Au has an electron affinity of 2.31 eV.

The electron affinity of Hg is not positive, as its atom forms no stable anion.

Tl's electron affinity is 0.32 eV.

Tables give the electron affinity of Pb as 0.36 eV.

For Bi, the electron affinity is 0.94 eV.

The electron affinity of At is 2.42 eV.